According to HSE06, YBiCu2O2S2 (P4mm) has a calculated least direct gap of 1.81 eV, a calculated band gap with spin-orbit coupling of 1.47 eV and a calculated least direct gap with spin-orbit coupling of 1.52 eV.
At the HSE06 level, monoclinic Li$_3$DyEr$_2$Te$_6$ (C2/m) (remark: 4f levels left out) shows a calculated least direct gap of 2.25 eV, a calculated band gap with spin-orbit coupling of 1.26 eV and a calculated least direct gap with spin-orbit coupling of 2.13 eV.
According to HSE06, rhombohedral ZnReO$_3$ (R32) has a calculated least direct gap of 2.75 eV.
At the r2SCAN level, orthorhombic Ba$_4$Cu$_2$Sc$_2$O$_9$ (Fmmm) shows a calculated least direct gap of 0.89 eV.
At the r2SCAN level, rhombohedral MgZr(BO$_3$)$_2$ (R-3) shows a calculated least direct gap of 4.92 eV.
At the r2SCAN level, monoclinic KLi$_3$Pa$_2$S$_6$ (C2/m) shows a calculated least direct gap of 0.54 eV.
According to HSE06, orthorhombic Ba$_3$Sr$_4$O$_7$ (Immm) has a calculated least direct gap of 3.86 eV, a density of 5.49 g/cm³ and an energy above competing phases of 34 meV/atom.
At the MS2 level, orthorhombic chromium(III) oxide chloride (Pmmn) shows a calculated least direct gap of 2.55 eV. Measurements on CrOCl (Pmmn) find a band gap of 3.2 eV.
At the HSE06 level, scheelite hafnium germanate shows a calculated least direct gap of 6.40 eV.
At the HSE06 level, Cs4MgCdPb2 (C2/m) shows a calculated least direct gap of 0.50 eV, a calculated band gap with spin-orbit coupling of 0.35 eV and a calculated least direct gap with spin-orbit coupling of 0.62 eV.
According to GW (G₀W₀@r2SCAN), Sb2OSe2 (C2/m) has a calculated least direct gap of 1.70 eV, a quasiparticle weight at valence top of 0.76, a quasiparticle weight at conduction bottom of 0.78, a calculated band gap with spin-orbit coupling of 1.54 eV and a calculated least direct gap with spin-orbit coupling of 1.64 eV.
At the HSE06 level, rhombohedral SrGa$_2$P$_2$ (R-3m) shows a calculated least direct gap of 0.96 eV and a calculated band gap with spin-orbit coupling of 0.56 eV.
According to HSE06, orthorhombic Ba$_2$OS (Cmc2$_1$) has a calculated least direct gap of 3.32 eV and a calculated band gap with spin-orbit coupling of 3.25 eV.
According to HSE06, rhombohedral SmAgO$_2$ (R-3m) (remark: 4f levels left out) has a calculated least direct gap of 4.25 eV.
At the r2SCAN+rVV10 level, tetragonal Cs$_2$PbCl$_4$ (I4/mmm) shows a calculated least direct gap of 2.88 eV and a calculated band gap with spin-orbit coupling of 1.97 eV.
According to HSE06, monoclinic ThMoTe$_2$O$_9$ (C2/c) has a calculated least direct gap of 4.45 eV and a calculated band gap with spin-orbit coupling of 4.37 eV.
At the r2SCAN+rVV10 level, monoclinic Si(SO$_4$)$_2$ (C2/m) shows a calculated least direct gap of 6.27 eV.
According to HSE06, YSc3O6 (R3) has a calculated least direct gap of 6.24 eV.
At the HSE06 level, Rb3PmTb2Se6 (C2/m) (remark: 4f levels left out) shows a calculated least direct gap of 3.15 eV.
According to r2SCAN, tetragonal ZnAlGeN$_3$ (I-42d) has a calculated least direct gap of 2.82 eV.
According to HSE06, beta-SnF2 (P212121) has a calculated least direct gap of 4.91 eV.
According to HSE06, monoclinic sodium metastannate (C2/c) has a calculated least direct gap of 4.43 eV, a calculated band gap with spin-orbit coupling of 4.39 eV and a calculated least direct gap with spin-orbit coupling of 4.43 eV. In experiments on it, the band gap is 4.2 eV (powder, diffuse reflectance at room temperature).
At the r2SCAN level, Cd2(SO4)(OH)2 (C2/c) shows a calculated least direct gap of 3.56 eV.
At the r2SCAN+U+rVV10 level, triclinic CrSn$_2$F$_6$ (P-1) shows a calculated least direct gap of 2.02 eV and a calculated band gap with spin-orbit coupling of 1.94 eV.